| compound | symmetry | system | expt. | method | result |
|---|---|---|---|---|---|
| CsCl | P6$_{3}$/mmc, #194 | - | CsCl (CsCl type, Pm-3m): band gap = 8.3 eV (mostly low-temperature values) | PBE | calculated min. direct gap 4.484 eV |
| rock-salt ZrN | - | - | ZrN (Fm-3m): plasma energy = 7.35 eV (film, 295 K, Drude-Lorentz fit to published optical spectra) | PBEsol | DOS within ~0.2 eV of E$_{F}$ 0.326 states/eV per atom; ⟨v$_{F}$⟩ 10.38 10⁵ m/s; Drude plasma energy ħω_p averaged over directions 8.923 eV; directionally averaged resistivity–mean free path product 6.580 10⁻¹⁶ Ω m² |
| Rh$_{3}$IrAl$_{4}$ | P4/mmm, #123 | - | - | r²SCAN | ΔH$_{f}$ -1.14 eV atom⁻¹ |
| hcp Cd | P63/mmc | at 4 GPa | - | PBEsol | relative volume change -5.379 % |
| LaAcH$_{2}$Cl$_{4}$ | Pm, #6 | - | - | HSE06 | net magnetic moment μ 0.00 μB/atom |
| Fe$_{8}$Rh$_{11}$ | I4/mmm, #139 | - | - | r²SCAN | maximum magnetic moment on an individual atom 3.44 Bohr magnetons; saturation magnetization 1.77 T; absolute value of the spin polarization at E$_{F}$ 69 %; ferromagnetic stabilization energy relative to the lowest competing magnetic order 6 meV per magnetic atom |
| LiCuO | P6$_{3}$/mmc, #194 | - | - | r²SCAN | density ρ 4.17 g/cc; cohesive energy of the solid 3.94 eV atom⁻¹ |
| Hf$_{3}$CN$_{2}$ | P$\bar{3}$m1, #164 | - | - | PBEsol | DOS within ~0.2 eV of E$_{F}$ 0.258 states/eV per atom |